## C3Hf4Ta2Zn3 (C2/c)
DFT (r2SCAN) results
plasma frequency: 2.99 eV
root-mean-square Fermi velocity: 3.96 ×10⁵ m/s
ρλ: 22.9 ×10⁻¹⁶ Ω m²
minimum plasma frequency: 2.15 eV
maximum plasma frequency: 3.43 eV
ρλ along the most favorable axis: 17.9 ×10⁻¹⁶ Ω m²

## LiMoO2 (R-3m)
r2SCAN+U results
n-type DOS effective mass: 3.8 m0
effective conduction band density of states (300 K): 1.9e+20 per cm³
CB1–CB2 separation within the CBM spin channel: 0.03 eV
mh*: 3.0 m0
hole density-of-states effective mass: 4.7 m0
effective density of states in the valence band at 300 K: 2.5e+20 per cm³

## ordered InSe0.5S2.5 (P1)
HSE06+D3(BJ) results
cell volume per atom: 24 Å³ per atom

## O2Th (Fm-3m)
hybrid DFT (HSE06) results
elastic tensor component C33: 384 GPa
elastic tensor component C44: 79.2 GPa
elastic tensor component C66: 79.2 GPa
measured: C44 = 79.7 GPa (cubic, single crystal, 298 K)

## AcO4P (P21/c)
DFT (r2SCAN) results
effective mass of electrons: 0.42 m0

## As2HfNi7 (I4/mmm)
DFT (r2SCAN) results
Hf 5d PDOS at EF (states/eV/Hf atom): 0.20
Ni 3d PDOS at EF (states/eV/Ni atom): 0.34
As 4s PDOS at EF (states/eV/As atom): 0.025
As 4p PDOS at EF (states/eV/As atom): 0.34

## ordered TiGe0.25Si1.75 (I212121), 3d5/2 core orbital of germanium
hybrid DFT (HSE06) results
core-level binding energy referenced to the Fermi level: 28.62 eV

## FeO2Se4VY2 (C2/m)
DFT-PBEsol results
cell volume per atom: 16 Å³ per atom

## LiNi4O12Tl4 (P1)
r2SCAN+U results
net spin moment with SOC: 5.00 μB per formula unit

## ordered MgSnAs1.5P0.5 (C2), Cr replacing Sn (Cr_{Sn}), at the allowed chemical potentials that minimize its formation energy
r2SCAN+rVV10 with HSE06 band edges results
ΔHf (EF = E_VBM + Eg/2): 1.93 eV

## Ni9FeSn2 (Immm)
PET-OMat-S (machine-learned potential) results
cell volume per atom: 12 Å³ per atom

## wurtzite BeS (P63mc)
DFT (r2SCAN) results
G-modulus: 69.0 GPa
Young's modulus: 167 GPa
Poisson's ratio σ: 0.21
density: 2.36 g/cm³
bulk modulus (K): 97.1 GPa
universal elastic anisotropy (AU): 0.15
measured: BeS (F-43m): bulk modulus = 105 GPa; BeS (cubic, F-43m): density = 2.36 g/cm³ (298 K)

## AgIr2Y3 (P4/mmm)
DFT (r2SCAN) results
avg. Bader charge (Y): 1.66 e
avg. Bader charge (Ir): -1.90 e
avg. Bader charge (Ag): -1.19 e

## CoS2O7 (P-1)
PET-OMat-S (machine-learned potential) results
bulk modulus: 38 GPa

## YScPt2 (Fm-3m), Hf substituting for Sc, 1 in 8
DFT-PBEsol results
density of states N(E) averaged over approximately EF ± 0.4 eV: 0.622 states/eV per atom

## BaCaBe2(BO3)2F2 (P-3c1)
DFT (r2SCAN) results
electric field gradient Vzz at Ba: 8.55 ×10²¹ V/m²
Ba-site field-gradient asymmetry parameter: 0.00
unsigned quadrupole coupling constant (QCC) of Ba: 48.8 MHz
highest zero-field quadrupole resonance frequency of the Ba nuclei: 24.4 MHz
electric field gradient Vzz at Ca: -3.46 ×10²¹ V/m²
Ca-site field-gradient asymmetry parameter: 0.00

## KSbSiS4 (P21/c)
r2SCAN+rVV10 results
cell volume per atom: 25 Å³ per atom

## InNTi3 (Pm-3m)
DFT (r2SCAN) results
C_abs/V of a small sphere in water (400–700 nm): 12 μm²/μm³
C_abs/V of a small sphere in water (700–1350 nm): 5.7 μm²/μm³

## Mn7O18Ti2 (C2/m)
r2SCAN+U results
bulk modulus: 180 GPa

## HfMg3Zr12 (P4/mmm)
DFT (r2SCAN) results
bulk resistivity times mean free path along the axis where the product is largest: 32.3 ×10⁻¹⁶ Ω m²

## ordered AgTe0.5Se0.25S1.25 (Amm2)
r2SCAN+rVV10 results
elastic stiffness constant C44: 9.5 GPa
elastic stiffness constant C55: 6.7 GPa
elastic stiffness constant C66: 0.1 GPa

## RhS3Sb (Pnma)
hybrid DFT (HSE06) results
calculated energy gap: 1.2 eV

## CsCoO2 (Cmce)
r2SCAN+U results
splitting between the top valence band and the next same-spin band: 0.11 eV

## AgInS4Zr (P4122)
r2SCAN+rVV10 results
ΔHf: -1.1 eV per atom